r2SCAN+rVV10 gives monoclinic Ba<sub>2</sub>PdP<sub>2</sub> (C2/m) a ρ × λ (worst axis) of 140 ×10⁻¹⁶ Ω m². r2SCAN with spin–orbit coupling predicts that cubic V<sub>6</sub>FeNi (Pm-3) has a local orbital moment on Fe for spin quantisation along the a axis of 0.024 Bohr magnetons. r2SCAN gives tetragonal Ti<sub>5</sub>Pt<sub>3</sub> (P-4m2) (remark: metallic, and in good metals electrons carry most of the heat) a B/G of 2.31, a v<sub>l</sub> of 5.21 km/s, a shear-wave speed c<sub>s</sub> of 2.73 km/s, an average elastic wave velocity v<sub>m</sub> of 3.06 km/s, a characteristic Debye temperature Θ of 364 K and a minimum lattice thermal conductivity of 0.95 W/m·K. r2SCAN predicts that IrIn3 (P42/mnm) has a Fermi-level DOS projected onto Ir 5d orbitals (per eV per Ir atom) of 0.22, a Fermi-level DOS projected onto In 5s orbitals (per eV per In atom) of 0.027 and a Fermi-level DOS projected onto In 5p orbitals (per eV per In atom) of 0.14. r2SCAN predicts that cubic BiCu<sub>6</sub>O<sub>8</sub>Br (Fm-3m) has a net magnetization of 0.00 μ_B/atom. RPBE gives scheelite-type PbWO4 (I41/a) a computed minimum direct band gap of 3.66 eV. In the lab, it shows an optical gap of 4.3 eV (exciton peak from polarized reflectivity). HSE06 gives ZrTcO4 (I-4m2) a computed minimum direct band gap of 2.99 eV. r2SCAN+rVV10 gives SiAsS3 (C2/m) (remark: has imaginary modes) a frequency of the most unstable phonon mode of -108 1/cm and a highest phonon frequency ω<sub>max</sub> of 584 1/cm. r2SCAN+rVV10 predicts that tetragonal Fr<sub>2</sub>EuCl<sub>4</sub> (I4/mmm) has an average Bader charge of Fr of 0.88 e, an average Bader charge of Eu of 1.56 e and an average Bader charge of Cl of -0.83 e. r2SCAN+rVV10 predicts that a-Zr<sub>0.76</sub>Hf<sub>0.12</sub>Ti<sub>0.12</sub>O<sub>x</sub> (remark: a learned potential made the glass; this method failed its lab check; its conductivities tend to be low) has a κ at 300 K in the Allen-Feldman model of 1.02 W/m·K and a thermal diffusivity (300 K) of 0.396 mm²/s. r2SCAN gives cubic Nb<sub>6</sub>WRh (Pm-3) an imaginary part of the interband dielectric function at 3 eV of 19 and an imaginary part of the interband dielectric function at 5 eV of 15. r2SCAN predicts that tetragonal CaLa<sub>2</sub>Sn<sub>9</sub> (P4/mmm) has a density of states at the Fermi energy of 0.56 per eV per atom. r2SCAN, against HSE06's band edges predicts that Sn on Se's site in Ag2HgSiSeS3 (Cm) has a donor transition level below the conduction band minimum of 0.83 eV and a trap depth of the deepest defect level, relative to the nearest band edge of 0.51 eV. r2SCAN predicts that tetragonal LaNiIrGe<sub>2</sub> (P4/nmm) has a La-site V<sub>zz</sub> of -0.95 ×10²¹ V/m², an asymmetry parameter of the electric field gradient at La of 0.00, a magnitude of the La quadrupole coupling constant of 4.73 MHz, a position of the highest-frequency peak in the lanthanum NQR spectrum of 1.01 MHz, a Ni-site V<sub>zz</sub> of -1.82 ×10²¹ V/m² and an asymmetry parameter of the electric field gradient at Ni of 0.00. r2SCAN with HSE06 band edges predicts that a H<sub>i</sub> center in monoclinic YMo<sub>2</sub>SbO<sub>9</sub> (C2/c) (Δμ at the growth limit of lowest defect ΔH<sub>f</sub>) has a defect formation energy at the valence band maximum (q = +1) of -1.33 eV, a defect formation energy at the valence band maximum (q = 0) of 1.48 eV and a defect formation energy at the valence band maximum (q = -1) of 4.68 eV. r2SCAN+rVV10 gives tetragonal Ca<sub>2</sub>Bi(101) (I4/mmm) (half a plane of Ca termination above Ca and Bi) a specific surface energy of 0.74 J/m². r2SCAN+SOC gives monoclinic Cu<sub>5</sub>In (C2/m) (+1.5% equibiaxial strain in (001)) a DOS near E<sub>F</sub> (about ±0.2 eV) of 0.304 states/eV per atom. HISS gives tetragonal SrRuIrAs<sub>2</sub> (I-4m2) (with the lattice vectors of BaRuIrAs<sub>2</sub>) a computed energy gap of 0.00 eV. SevenNet-l3i5 (machine-learned potential) predicts that rhombohedral In<sub>2</sub>Al<sub>3</sub>As<sub>3</sub>P<sub>2</sub> (R3m) (+0.5% equibiaxial strain in (0001)) has a volume of 25.0 Å3/atom. r2SCAN gives a disordered solid solution of CuAl<sub>0.375</sub>Ga<sub>0.625</sub>Se<sub>2</sub> (I-42d) a volume of 21.7 Å3/atom. r2SCAN with HSE06 band edges predicts that Ti<sub>2</sub>AlC in contact with CdSe (0001) (remark: this method failed a lab check: a barrier's change between two contacts on one III–V crystal; this method failed a lab check: a barrier's change between two nitrides or other such compounds on Si or Ge) has an n-type Schottky barrier height of -0.63 eV and a p-type Schottky barrier height of 2.04 eV. r2SCAN gives a neutral v<sub>Ga</sub> center in tetragonal Ti<sub>5</sub>IrGa<sub>2</sub> (I4/mmm) (supercell of 32 atoms) an average outward movement of the atoms coordinating the defect site of -0.041 Å and a maximum atomic displacement in the host lattice of 0.123 Å. r2SCAN+rVV10 predicts that Rh (111) in contact with LaGaO<sub>3</sub> (100) (orthorhombic perovskite type) (remark: this method failed a lab check: a work of adhesion's change between two substrates) has a work of interfacial separation per unit area of 1.57 J/m², a work of adhesion W<sub>ad</sub> (at most 2γ_metal) of 1.57 J/m² and a contact angle of 114 degrees. r2SCAN gives Dy3Se4 (I-43d) a density of states at the Fermi energy of 0.66 per eV per atom. revTPSS predicts that orthorhombic SrZrO<sub>3</sub> (strontium zirconate) (Pnma) has a heat of formation of -3.34 eV per atom. In the lab, SrZrO3 (Pnma) shows a formation enthalpy of -1767.3 kJ/mol (298 K). r2SCAN+rVV10 with HSE06 band edges predicts that a tetragonal TiAl<sub>3</sub> (112) contact on orthorhombic AlInN<sub>2</sub> (010) [wurtzite (10-10)] (remark: this method failed a lab check: a barrier's change between two metals on one substrate) has an n-type Schottky barrier height of 0.34 eV and a p-type Schottky barrier height of 2.17 eV. r2SCAN gives rhombohedral La<sub>4</sub>RhAg<sub>2</sub>In (R-3m) (remark: metallic, and in good metals electrons carry most of the heat) a B/G of 7.85, a v<sub>l</sub> of 3.05 km/s, a shear-wave speed c<sub>s</sub> of 1.01 km/s, an average elastic wave velocity v<sub>m</sub> of 1.15 km/s, a characteristic Debye temperature Θ of 114 K and a minimum lattice thermal conductivity of 0.31 W/m·K. HSE06 gives S<sub>O</sub>–Ag<sub>Zn</sub> in wurtzite zinc oxide an E<sub>b</sub> (E<sub>F</sub> at midgap, energy released on pairing) of 0.48 eV, an E<sub>b</sub> (E<sub>F</sub> at the CBM, energy released on pairing) of 0.18 eV and an E<sub>b</sub> (neutral pair from neutral constituents, energy released on pairing) of 0.61 eV. r2SCAN predicts that Li2TeS3 (P21/c) has an electron density-of-states effective mass of 0.92 m₀, an effective conduction band density of states (300 K) of 2.2e+19 cm⁻³, an energy separation between the two lowest conduction bands of 0.04 eV, a hole effective mass m<sub>h</sub>* of 0.56 m₀, a DOS effective mass m*<sub>DOS</sub> (holes) of 0.83 m₀ and a N<sub>v</sub> at 300 K of 1.9e+19 cm⁻³. r2SCAN predicts that La2ScVS6 (P21/c) has a S 3p orbital occupancy per atom of 4.8 and a mean energy of the filled sulfur 3p states measured from the valence band edge of -2.75 eV. r2SCAN predicts that monoclinic ordered GeSe<sub>0.8</sub>S<sub>0.2</sub> (C2/m) has a NN Ge–S separation of 2.74 Å and a NN Ge–Se separation of 2.77 Å. CAM-B3LYP predicts that monoclinic Ba<sub>2</sub>Cu<sub>2</sub>SSe<sub>2</sub> (C2/m) has a computed largest energy gap near the Fermi level of 4.768 eV and a computed occupied-unoccupied gap of 4.768 eV.